BaAu2In2 in Pnma by r2SCAN -> bulk modulus 59 GPa
Co4Ni4Pt in I4/mmm by r2SCAN -> bulk modulus 226 GPa
ThNiSn in F-43m by r2SCAN -> bulk modulus 105 GPa
B2 CsI by B3LYP -> bulk modulus 9 GPa [measured: bulk modulus = 12.6 GPa (CsCl type, 286 K, adiabatic, from single-crystal constants, ultrasonic pulse)]
hercynite (FeAl2O4) by PBE+U -> bulk modulus 184 GPa [measured: bulk modulus = 210.3 GPa (spinel, 298 K, adiabatic, ultrasonic pulse)]
LaRuPtGe2 in P4/nmm by r2SCAN -> bulk modulus 141 GPa
Ta2Nb2CN in P-3m1 by PBEsol -> bulk modulus 262 GPa
CdSb in Pbca by r2SCAN+D4 -> bulk modulus 48 GPa
Ba2MgAu4Zn3 in P-4m2 by r2SCAN -> bulk modulus 60 GPa
NbCuGe in I4/mmm by r2SCAN -> bulk modulus 178 GPa
NaCrS2 in P-3m1 by PBEsol -> bulk modulus 65 GPa
Y2PdAuGa4 in Amm2 by r2SCAN -> bulk modulus 105 GPa
CuScS2 in P3m1 by r2SCAN -> bulk modulus 91 GPa
Mn3ZnN in Pm-3m by PBEsol -> bulk modulus 190 GPa
BaCa2S3 in Immm by PET-OMat-S (machine-learned potential) -> bulk modulus 43 GPa
Na2Pb2US6 in C2/m by r2SCAN+rVV10 -> bulk modulus 33 GPa
Mg4Ag3Bi in R-3m by r2SCAN -> bulk modulus 54 GPa
monoclinic GeAs by r2SCAN+rVV10 -> bulk modulus 34 GPa
Cs2Sn2Te5S in P1 by r2SCAN -> bulk modulus 12 GPa
CaLaZnSi3 in Fmmm by r2SCAN -> bulk modulus 77 GPa
WSe3 in Imma by HSE06 -> bulk modulus 72 GPa
Ti3Al7 in I41/amd by r2SCAN -> bulk modulus 117 GPa
PbGeTeO6 in P312 by SevenNet-0 (machine-learned potential) -> bulk modulus 95 GPa
MoB in I41/amd by r2SCAN -> bulk modulus 326 GPa [measured: bulk modulus = 311 GPa (powder, angle-dispersive X-ray diffraction in a diamond anvil cell)]
V6Ge2B in P-62m by r2SCAN -> bulk modulus 171 GPa
Mn3Co3Ga2 in Pmmm by r2SCAN -> bulk modulus 104 GPa
ZrTiPdIn in P4mm by r2SCAN -> bulk modulus 115 GPa
Y2ScHf3N6 in C2/m by r2SCAN -> bulk modulus 228 GPa
LaAg2O4 in C2/c by r2SCAN -> bulk modulus 134 GPa
AgZn2GaS4 in I-42m by r2SCAN+rVV10 -> bulk modulus 78 GPa
LaNiO3 in P4/mbm by r2SCAN+U -> bulk modulus 180 GPa [measured: LaNiO3 (R-3c): bulk modulus = 188 GPa (powder, room-temperature measurement)]
Ba8Zn7Pd(CO3)8F16 in P-6 by r2SCAN -> bulk modulus 70 GPa